Reported measurements

compound & method & volume of the conventional unit cell [Å³] \\
\hline
Cs4PbI6 (R-3c, hexagonal axes, 66 atoms per cell) & experiment & 3347 \\
CuH6C6IN2O (P21/c, Z = 4, 173 K, diffraction) & experiment & 809.3 \\
CeS2 (Pnma, 24 atoms per cell, diffraction) & experiment & 538 \\
LaPd3 (Pm-3m, 4 atoms per cell, 295 K) & experiment & 75.47 \\
SmAuAs2 (P4/nmm, Z = 2, Guinier powder XRD) & experiment & 165.9 \\
Na3AlTe3 (P21/c, Z = 4, diffraction) & experiment & 882 \\
KTaO3 (cubic perovskite, Pm-3m, 5 atoms per cell, 753 K) & experiment & 64.12 \\
Bi2Sr2CaCu2O8 (I4/mmm, 30 atoms per cell, powder X-ray diffraction) & experiment & 450.9 \\
LiIn (NaTl type, Fd-3m, 16 atoms per cell, measured at 300 K, corrected to 10 K for thermal expansion) & experiment & 307.5 \\
Mg3Si2H4O9 (P31m, 18 atoms per cell, diffraction) & experiment & 178.1 \\
Rb2NaTmCl6 (P4/nbm, Z = 4, diffraction) & experiment & 1175 \\
BaHBr (P4/nmm, Z = 2, diffraction) & experiment & 151.8 \\